Simulation summary

Within PET-MAD-S 1.6 (machine-learned potential), BaSrGe2Se4 in P2/m is found to have a volume of 28.1 A^3/atom.
Within r2SCAN meta-GGA, CoNi2CuSn4 in P3m1 (+1.12% shear strain between [0001] and [11-20]) is found to have a DOS within ~0.2 eV of EF of 0.555 states/eV per atom, an elastic strain energy of 0.500 meV/atom and a shear stress of 0.827 GPa.
Fe4CoGe2 in R-3m was studied in r2SCAN meta-GGA, where its logarithmic volume derivative of the magnetic moment equals 1.12 and its bulk modulus equals 132 GPa.
Within r2SCAN meta-GGA, Y4Pd15Bi in P4/mmm is found to have an electric field gradient (EFG) Vzz at bismuth nuclei of 3.30 ×10²¹ V/m², an electric field gradient asymmetry η at the bismuth nucleus of 0.00, a Bi NQCC (absolute value) of 33.7 MHz and a maximum bismuth nuclear quadrupole resonance (NQR) frequency of 5.61 MHz.
C12H10Br2O3 in P-1 was studied in r²SCAN+rVV10, where its hole mass 21° off [110] equals 2.8 m₀, its m* of holes at 16° from the c-axis equals 11 m₀ and its hole effective mass at 28° from the a* axis equals 24 m₀.
Ag2ZnGa2 in P-3m1 was studied in DFT (PBEsol) (remark: without LO-TO splitting), where its highest phonon wavenumber at q = 0 (without LO–TO splitting) equals 216 cm⁻¹.
Ti3TaC4 in Pm-3m was studied in PBEsol+DMFT at 600 K with a fixed double counting, where its magnetic-ion contribution to the states at the poorer edge of the DMFT gap (0 if there is no gap or a wide band sets it) equals 0.00 %.
Within r²SCAN with HSE06 band edges, interstitial Ba in BaMg5As4 in P-3m1 (remark: further charges may be stable) is found to have a trap level Et − Ev (2+/1+) of 1.32 eV, a trap depth Ec − Et (2+/1+) of 0.06 eV, a trap level Et − Ev (1+/0) of 1.37 eV and a donor ionization energy (1+/0) of 0.02 eV.
Within r2SCAN meta-GGA, TlY5Te5 in Cm is found to have a B0 of 45 GPa.
C18H10S2 in P21/c was studied in r²SCAN+rVV10, where its volume equals 10.2 A^3/atom. Measurements on C18H10S2 (P21/c) find a volume of 10.55 Å³/atom (120 K, diffraction).
Os2NBr8 in C2/m was studied in r²SCAN+rVV10, where its convex hull distance ΔE_hull equals 23 meV/atom, its cohesive energy of the solid equals 3.26 eV atom⁻¹, its calculated density equals 5.31 g/cm^3 and its SOC-corrected formation energy equals -0.182 eV atom⁻¹.
manganese sulphate in Pmn21 (at 300 kelvin) was studied in r²SCAN+U, where its lattice thermal conductivity equals 2.8 W/(m·K), its lattice thermal conductivity κ_pure of isotopically pure material equals 2.8 W/(m·K), its lattice thermal conductivity at a grain size of 100 nm equals 2.3 W/(m·K), its lattice thermal diffusivity equals 1.2 mm²/s, its isochoric heat capacity per unit volume equals 2.37 MJ/(m³ K) and its heat-capacity-weighted phonon–phonon linewidth in per cent of frequency equals 2.8.
Mg2ZnGa8 in P4/mmm was studied in r2SCAN meta-GGA, where its volume equals 17.9 A^3/atom.
Li2(NH3)8Te2 in P-1 was studied in r²SCAN+rVV10, where its electric field gradient (EFG) Vzz at lithium nuclei equals -0.051 ×10²¹ V/m², its electric field gradient asymmetry η at the lithium nucleus equals 0.21, its Li NQCC (absolute value) equals 0.049 MHz, its maximum lithium nuclear quadrupole resonance (NQR) frequency equals 0.025 MHz, its electric field gradient (EFG) Vzz at tellurium nuclei equals 85.4 ×10²¹ V/m² and its electric field gradient asymmetry η at the tellurium nucleus equals 0.04.
Within r2SCAN meta-GGA, Mg2Cd2HgTe5 in Imm2 (+0.8% (100) biaxial strain) is found to have a unit cell dimension a of 4.596 Å, a b-axis lattice constant of 23.28 Å, a c lattice constant of 6.543 Å, a calculated density of 5.275 g/cm^3, an average distance from each atom to its closest neighbor of 2.818 Å and a minimum first-shell coordination distance d_min of Hg of 2.856 Å.
MnZn12 in Im-3 (in the unit cell of MnAl12) was studied in SevenNet-l3i5 (machine-learned potential) (remark: without LO-TO splitting), where its highest phonon wavenumber at q = 0 (without LO–TO splitting) equals 196 cm⁻¹.